Q: What does r²SCAN give for trigonal CsSc4SnO2Te2 [P-3m1]?
A: The atomic volume is 21.0 Å³/atom.

Q: What does r2SCAN+D3(BJ) give for MgSiO3 post-perovskite [Cmcm] (-1.2% uniaxial strain along [100])?
A: The atomic volume is 7.9 Å³/atom.
Experiment gives unstrained MgSiO3 (Pbca) a volume of 10.40 Å³/atom (diffraction).

Task: estimate the r2SCAN+rVV10 result for orthorhombic Cs2KTlSb2 [Ibam].
Answer: atomic volume 42.8 Å³/atom

Q: What does r²SCAN give for orthorhombic Ca2Ag5Zn4 [Fmmm]?
A: The atomic volume is 20.2 Å³/atom.

Task: estimate the r²SCAN result for tetragonal Gd5Au2Te [I4/mcm].
Answer: atomic volume 27.2 Å³/atom

Task: estimate the r2SCAN+U result for monoclinic BaMnCrO6 [Pc].
Answer: atomic volume 14.1 Å³/atom

Q: What does r²SCAN give for Y2InAlC [P4/mmm]?
A: The atomic volume is 20.3 Å³/atom.

Task: estimate the r²SCAN result for trigonal Ga3AlN4 [P3m1] (-1.6% uniaxial strain along [0001]).
Answer: atomic volume 11.1 Å³/atom

Task: estimate the HISS result for monoclinic Ra4S3O [C2/m].
Answer: atomic volume 31.6 Å³/atom

Task: estimate the GGA-PBEsol result for orthorhombic LuTaO4 [Cmc2_1].
Answer: atomic volume 13.0 Å³/atom
When LuTaO4 (P2/c) is measured, the volume is 11.92 Å³/atom (diffraction).

Task: estimate the r2SCAN+rVV10 result for La6BiSe4 [Cmcm].
Answer: atomic volume 30.5 Å³/atom

Q: What does vdW-DF-cx give for orthorhombic ThTeSe2 [Cmcm]?
A: The atomic volume is 26.4 Å³/atom.

Q: What does HSE06 give for monoclinic Sn5S2Te3 [Cm]?
A: The atomic volume is 29.6 Å³/atom.

Q: What does GGA-PBEsol give for monoclinic ZrO2?
A: The atomic volume is 11.6 Å³/atom.
Experiment gives ZrO2 (P21/c) a volume of 11.88 Å³/atom (diffraction).

Q: What does rev-vdW-DF2 give for Sn2PtS3Se3 [P3m1] (-1% uniaxial strain along [1-100])?
A: The atomic volume is 22.8 Å³/atom.

Task: estimate the SCAN+rVV10 result for tetragonal AlP [P4_2/mnm].
Answer: atomic volume 21.3 Å³/atom

Task: estimate the r2SCAN+rVV10 result for triclinic C18H15AgN4O4 [P-1].
Answer: atomic volume 9.6 Å³/atom
Experiment gives it a volume of 10.20 Å³/atom (294 K, diffraction).

Q: What does r2SCAN+rVV10 give for C15H11CrNO3 [P-1]?
A: The atomic volume is 10.0 Å³/atom.

Task: estimate the r2SCAN+rVV10 result for rhombohedral ZrF [R-3m].
Answer: atomic volume 16.3 Å³/atom

Q: What does r2SCAN+U give for RaYCuCoO5 [P4/nmm]?
A: The atomic volume is 13.0 Å³/atom.

Q: What does PET-MAD-S 1.6 (machine-learned potential) give for orthorhombic Ba2NaIn [Immm]?
A: The atomic volume is 41.2 Å³/atom.

Task: estimate the r²SCAN result for tetragonal Pd12Au3Ga [P4/mmm].
Answer: atomic volume 15.3 Å³/atom

Q: What does r²SCAN give for trigonal MgCu5S5Se [P3m1] (-0.75% biaxial strain in the (0001) plane)?
A: The atomic volume is 18.4 Å³/atom.

Task: estimate the r2SCAN+D3(BJ) result for orthorhombic CH4N2Se [Pmc2_1] (at 3 GPa).
Answer: atomic volume 9.7 Å³/atom